## wurtzite InAs (P63mc)
HSE06+D3 results
electronic permittivity: 10.72
lowest optical vibration at Γ: 40 cm⁻¹
highest vibration at Γ, with the longitudinal shift: 249 cm⁻¹
experiment: InAs (phase not stated): electronic permittivity = 12.3 (optical frequency)

## magnesium cadmium zinc phosphide MgCdZnP2 (P2/m)
r²SCAN results
electronic permittivity: 11.30
lowest optical vibration at Γ: 46 cm⁻¹
highest vibration at Γ, with the longitudinal shift: 332 cm⁻¹
mean frequency of the polar vibrations: 77 cm⁻¹

## La2O2(SO4) (lanthanum oxysulfate) (C2/c)
r²SCAN results
electronic permittivity: 3.60

## sodium zinc chloride NaZn2Cl5 (P21)
r²SCAN results
electronic permittivity: 2.71

## Mg2TiO4 (P4122)
r²SCAN results
electronic permittivity: 3.79
lowest optical vibration at Γ: 125 cm⁻¹
highest vibration at Γ, with the longitudinal shift: 782 cm⁻¹
mean frequency of the polar vibrations: 301 cm⁻¹

## rubidium mercury fluoride RbHgF3 (P21/m)
r²SCAN results
electronic permittivity: 2.08
lowest optical vibration at Γ: -12 cm⁻¹
highest vibration at Γ, with the longitudinal shift: 559 cm⁻¹

## KNaLuF5 (Ama2)
r²SCAN results
electronic permittivity: 2.05

## rubidium silver rhodium iodide Rb2AgRhI6 (P-3m1)
GGA-PBEsol results
electronic permittivity: 5.09
lowest optical vibration at Γ: -4 cm⁻¹
highest vibration at Γ, with the longitudinal shift: 210 cm⁻¹

## TlBiSe2 (thallium bismuth selenide) (R-3m)
r²SCAN results
electronic permittivity: 15.71
lowest optical vibration at Γ: 40 cm⁻¹
highest vibration at Γ, with the longitudinal shift: 159 cm⁻¹

## SbBr3 (antimony tribromide) (R-3)
r²SCAN results
electronic permittivity: 4.37

## Na4TeO5 (P-1)
r²SCAN results
electronic permittivity: 2.86
lowest optical vibration: 44 cm⁻¹
highest vibration at Γ, with the longitudinal shift: 706 cm⁻¹
polar coupling factor 1/ε∞ − 1/ε0: 0.268

## orthorhombic Bi2Se3 (Pnma)
r²SCAN results
electronic permittivity: 15.19
experiment: Bi2Se3 (R-3m): electronic permittivity = 29 (single crystal, in the basal plane, infrared optics)

## Li2ZrN2 (P-3m1)
r²SCAN results
electronic permittivity: 6.81
lowest optical vibration at Γ: 199 cm⁻¹
highest vibration at Γ, with the longitudinal shift: 694 cm⁻¹
lowest polar vibration: 199 cm⁻¹
static birefringence: 3.46

## Cd3I4Br2 (Pmmn)
r²SCAN results
electronic permittivity: 4.51

## lithium nickel phosphide Li2NiP2 (Cmcm)
r²SCAN results
electronic permittivity: 10.02

## LiBr3·2H2O (P1)
r²SCAN results
electronic permittivity: 3.25

## silver bismuth cadmium selenide AgBiCdSe3 (P3m1)
r²SCAN results
electronic permittivity: 16.01

## ordered Sr0.5Ca0.5ZrO3 (P42mc)
r²SCAN results
electronic permittivity: 4.25
lowest optical vibration at Γ: 55 cm⁻¹
highest vibration at Γ, with the longitudinal shift: 780 cm⁻¹
mean frequency of the polar vibrations: 126 cm⁻¹

## ReRhAs2Te2 (Pc)
r²SCAN results
electronic permittivity: 22.57

## lanthanum tin sulfide La2SnS4 (I-42d)
r²SCAN results
electronic permittivity: 9.15

## bismite (bismuth oxide)
r²SCAN results
electronic permittivity: 5.92
lowest optical vibration at Γ: 38 cm⁻¹
highest vibration at Γ, with the longitudinal shift: 568 cm⁻¹

## Cs2SbF7 (Fm-3m)
r²SCAN results
electronic permittivity: 2.56
lowest optical vibration at Γ: -34 cm⁻¹
highest vibration at Γ, with the longitudinal shift: 654 cm⁻¹

## PbGeBr2Cl2 (P1)
r²SCAN results
electronic permittivity: 4.17

## KSeCN (potassium selenocyanate) (P-1)
r²SCAN results
electronic permittivity: 2.80

## PdAsP (Cc)
r²SCAN results
electronic permittivity: 19.83

## Sr3Cu2Sc2O5S2 (I4/mmm)
r²SCAN results
electronic permittivity: 5.10
lowest optical vibration: 37 cm⁻¹
highest vibration at Γ, with the longitudinal shift: 805 cm⁻¹

## Ca2SrPN (Cc)
r²SCAN results
electronic permittivity: 6.66
lowest optical vibration at Γ: 35 cm⁻¹
highest vibration at Γ, with the longitudinal shift: 471 cm⁻¹
mean frequency of the polar vibrations: 135 cm⁻¹

## francium lanthanum oxide FrLaO2 (Pna21)
HSE results
electronic permittivity: 3.10
lowest optical vibration: 32 cm⁻¹
top vibration frequency: 623 cm⁻¹

## erbium gallium sulfide Er3GaS6 (Cmc21)
r²SCAN results
electronic permittivity: 6.02
lowest optical vibration at Γ: 69 cm⁻¹
highest vibration at Γ, with the longitudinal shift: 387 cm⁻¹

## KSbO2 (C2/c)
r²SCAN results
electronic permittivity: 3.54
lowest optical vibration at Γ: 67 cm⁻¹
highest vibration at Γ, with the longitudinal shift: 656 cm⁻¹

## Bi2LuO4Br (P4/mmm)
r²SCAN results
electronic permittivity: 5.45

## ordered K0.5Na0.5IO3 (P21/c)
r²SCAN results
electronic permittivity: 2.93
lowest optical vibration at Γ: -43 cm⁻¹
highest vibration at Γ, with the longitudinal shift: 829 cm⁻¹